Formula	Symmetry	Case	Functional	Volume [Å³/atom]	expt.
Cs₃Tl₂InCl₆	C2/m, No. 12	-	r²SCAN+rVV10	36.4	-
hafnium diselenide	R3̄m, No. 166	at 1 GPa	HSE06+D3	25.1	-
Mn2GeSe4	I-42m	-0.8% uniaxial strain along [001]	DFT (PBEsol)	24.0	unstrained Mn2GeSe4 (Pnma): volume = 23.35 Å³/atom (diffraction)
Mn₂ZnAl	P4/mmm, No. 123	-	r2SCAN meta-GGA	13.8	-
BaPd₂Sb₂	I4/mmm, No. 139	-	r²SCAN+rVV10	24.4	-
Ba₃Gd₂P₄S₁₆	Pbcn, No. 60	-	HSE06 hybrid DFT	25.9	volume = 24.87 Å³/atom (293 K, diffraction)
MoMnIr₆	P4/mmm, No. 123	-	r2SCAN meta-GGA	14.2	-
indium(I) bromide	Cmcm, No. 63	-	HSE06 hybrid DFT	34.0	volume = 32.67 Å³/atom (diffraction)
Ga2W3Mo3Te6	P-6	-	r²SCAN+rVV10	24.2	-
HfTiGe4	Amm2	-1.2% biaxial strain in the (001) plane	HISS+SOC	16.4	-
KHS	P21/m	-	BEEF-vdW	24.9	-
TiCo₂P₂	I4/mmm, No. 139	-	r2SCAN meta-GGA	12.0	-
Ga₄NAs₃	Pmm2, No. 25	-	DFT (PBEsol)	19.3	-
TiNi₉Zn₂	P4/mmm, No. 123	-	r2SCAN meta-GGA	11.1	-
Na₃Tl₃IrO₈	R3̄m, No. 166	-	r2SCAN meta-GGA	14.1	-
Na₃ZnIn₃Cl₈	R3̄m, No. 166	-	r²SCAN+rVV10	26.6	-
Sc₅Bi₄Se	I4/mmm, No. 139	-	r²SCAN+rVV10	25.5	-
BaNiF6	R-3m	+2% uniaxial strain along [1-100]	WC	13.6	-
RbKAgAs	P21/m	-	r²SCAN+rVV10	30.5	-
NaRuO(AsO₄)	C2/c, No. 15	-	r2SCAN meta-GGA	11.9	-
MnRh₃₆Sn₂₃	R3, No. 146	-	r2SCAN meta-GGA	17.7	-
PbRu2S6	P-31m	-	r2SCAN meta-GGA	18.8	-
Mn₂TiO₆	P3̄1m, No. 162	-	r²SCAN+U	9.5	-
zinc-blende cadmium selenide	F4̄3m, No. 216	-	SevenNet-l3i5 (machine-learned potential)	29.9	CdSe (P63mc): volume = 28.05 Å³/atom (diffraction)